Simulation summary

Calculations on WSi (Pm3̄m, #221) with DFT-PBEsol yield a D_calc of 12.65 g/cm3, an average nearest-neighbor distance of 2.624 Å, a cell length a of 3.030 Å and an average nearest-neighbor distance at the 8-coordinate Si site of 2.624 Å. With r²SCAN+rVV10, we obtain for CsCu2S2 (Imm2) a smallest principal plasma frequency ħω_p of 0.33 eV, a planar-surface αs of 75 %, a −ε′/ε″ (633 nm) of 0.00 and an optical reflectance for 633 nm light of 15 %. With hybrid DFT (HSE06), we obtain for BaHgSe₂ (I4/mcm, #140) a computed band gap Eg of 2.38 eV. Experiment gives BaHgSe2 (Pmc21) a band gap of 1.56 eV (optical diffuse reflectance spectroscopy). With DFT-PBEsol, we obtain for TiCd (P4/nmm, #129) a density of states N(E) averaged over approximately EF ± 0.2 eV of 0.613 states/eV per atom, an average vF of 3.581 10⁵ m/s, a direction-averaged Drude plasma frequency of 4.297 eV, an in-plane Drude plasma frequency of 4.496 eV, an unscreened plasma frequency along c of 3.867 eV and a (ρλ)_avg over directions of 14.52 10⁻¹⁶ Ω m². Calculations on ThMn₂AlGe (I4mm, #107) (double counting: fixed, kelvin: 600) with PBEsol+DMFT at 600 K with a fixed double counting, paramagnetic yield a computed paramagnetic-phase band gap from dynamical mean-field theory of 0.0 eV, a largest screened local moment along one axis from paramagnetic DMFT of 3.2 Bohr magnetons and a maximum root-mean-square z component of the instantaneous local moment in DMFT of 3.44 Bohr magnetons. With DFT (r2SCAN), we obtain for TaNbS (P4/nmm, #129) (wavelength: 633, thickness: 10) a CIELAB chroma of 6, a planar-surface αs of 40 %, a luminous transmittance in daylight (10 nm film) of 24 %, a spectral width of the hyperbolic region of 0.00 eV and a 633 nm reflectivity contrast between light polarizations of 13 points. Calculations on CsTaBr₆ (C2/c, #15) with HSEsol yield a formation enthalpy of -1.32 eV per atom. With vdW-DF-cx, we obtain for Ba₄Zr₃SnO₁₂ (P4/mmm, #123) an average electron effective mass of 0.58 m_e. Calculations on NaZnMoO₄(OH) (Pnma, #62) with r²SCAN+rVV10 yield a computed band gap Eg of 3.34 eV. Calculations on PdS₆Br₂ (P1̄, #2) with rev-vdW-DF2 yield a magnetic moment per atom of 0.00 μB/atom. With DFT (r2SCAN), we obtain for Ag₂SnF₆ (P3̄1m, #162) a magnetic moment per atom of 0.00 μB/atom. Calculations on MgAlTe2Br (P3m1) with r²SCAN+rVV10 yield an atomic volume of 29.8 Å³/atom. Calculations on Cu2Be3S4 (P-43m) with DFT-PBE yield a D_calc of 3.43 g/cm3, an E_hull (compound itself excluded from the hull) of 188 meV per atom and a cohesive energy of 3.96 eV per atom. With DFT-PBE, we obtain for Co₂Rh₄GaGe (R3̄m, #166) an atomic volume of 13.4 Å³/atom. With r²SCAN+rVV10, we obtain for ZnSnS₃ (Cmc2₁, #36) a D_calc of 4.30 g/cm3, an E_hull (compound itself excluded from the hull) of 103 meV per atom and a cohesive energy of 3.48 eV per atom. Calculations on wurtzite ZnSe (P6₃mc, #186) (at 1 gigapascals) with DFT-PBEsol (remark: without LO-TO splitting) yield a maximum zone-center phonon frequency (no LO-TO splitting) of 220 cm⁻¹. When ZnSe (zincblende, F-43m) at ambient pressure is measured, the highest zone-centre phonon is 207 cm⁻¹ (Raman scattering). With DFT (r2SCAN), we obtain for U₂Ru₃Ga (R3̄m, #166) a largest local moment of 1.82 Bohr magnetons, a saturation magnetic polarisation Js of 0.38 T, a magnitude of the spin polarization at the Fermi level of 53 % and a magnetic energy difference ΔE = E_other − EFM (lowest-energy other order) of 49 meV per magnetic atom. With r²SCAN+rVV10, we obtain for SrBiO₂Cl (P4/mmm, #123) a D_calc of 6.18 g/cm3 and a cohesive energy of 4.50 eV per atom. With SevenNet-l3i5 (machine-learned potential), we obtain for MgHgS₂ (P4̄m2, #115) a formation enthalpy of -0.76 eV per atom. Calculations on the (111) SmOs₂B₂ surface (Fddd, #70) with RPBE yield a RPBE ΔE_ads(*N) of -0.93 eV. Calculations on InGaAl₂N₄ (I4̄, #82) (at 7.5 gigapascals) with DFT-PBEsol yield a static dielectric constant of 9.6. Calculations on boron-doped silicon (1.5×10¹⁴ cm⁻³) at a strain of +0.5% with effective-mass theory with HSE06 parameters and dopant level yield a binding energy of 35.0 meV and an RMS radius of 2.98 nm. With r²SCAN+D4, we obtain for Cl₂·2H₂O (Cm, #8) a magnetic moment per atom of 0.00 μB/atom. Calculations on KNa₂ (P6₃/mmc, #194) with DFT (r2SCAN) yield a D_calc of 0.95 g/cm3, an E_hull (compound itself excluded from the hull) of -3 meV per atom, a cohesive energy of 1.00 eV per atom and a density of states at the Fermi energy of 0.56 per eV per atom. With r²SCAN+rVV10, we obtain for HfGeTe₄ (Pmn2₁, #31) a magnetic moment per atom of 0.00 μB/atom. With a learned potential, Reuss's bound at 300 K, on a structure that the potential relaxed and DFT didn't, we obtain for NaFe2F6 (P312) a MLIP-predicted bulk modulus (Reuss average) at room temperature of 34.1 GPa. With DFT-PBE, we obtain for NaRuAs (P4/nmm, #129) a magnetic moment per atom of 0.00 μB/atom. With DFT (r2SCAN), we obtain for Sr₃CaSi₈ (R32, #155) a magnetic moment per atom of 0.00 μB/atom. With r²SCAN+rVV10, we obtain for Y₂GaS₂ (P4/nmm, #129) a formation enthalpy of -1.82 eV per atom. Calculations on marcasite FeS2 (Pnnm) with optB88-vdW yield a computed smallest direct gap of 1.363 eV. Calculations on LiMnO2 (Pmmn) with harmonic phonons (r²SCAN+U, with PBEsol+U's Born charges) yield a r2SCAN+U frequency of the lowest zone-center optical mode (imaginary reported as negative) of 94 cm⁻¹, a r2SCAN+U wavenumber of the highest optical mode at Γ excluding the non-analytical term of 658 cm⁻¹, a minimum phonon frequency over cell-doubling q-points calculated with r2SCAN+U (negative values indicate imaginary modes) of 84 cm⁻¹, a largest imaginary phonon frequency (r2SCAN+U, reported as negative, 0 if none) of 0 cm⁻¹, a maximum phonon frequency (r2SCAN+U) of 729 cm⁻¹ and an average phonon frequency (r2SCAN+U) of 363 cm⁻¹. In experiments on it, the highest zone-centre phonon is 657 cm⁻¹ (powder, Raman). With r²SCAN0, we obtain for NaLi2Sb (Fm-3m) (at 2.5 GPa) a computed smallest direct gap of 4.146 eV.